DFT (PBEsol) run on tetragonal ZrCoPt₂ [I4/mmm, No. 139] (remark: without LO-TO splitting) finished: ω_max(Γ) = 216 cm^-1
DFT (PBEsol) run on Cd2Zn2S3Te [P3m1] (remark: without LO-TO splitting) finished: ω_max(Γ) = 320 cm^-1
PBEsol+U run on Pb2FeNbO6 [R3] (remark: without LO-TO splitting) finished: ω_max(Γ) = 774 cm^-1
PET-MAD-S 1.6 (machine-learned potential) run on tetragonal BeSe [P4₂/mnm, No. 136], uniaxial strain ε = -2% along [001] (remark: without LO-TO splitting) finished: ω_max(Γ) = 578 cm^-1 [measured: BeSe (F-43m): highest zone-centre phonon = 501 cm⁻¹ (film, Raman scattering)]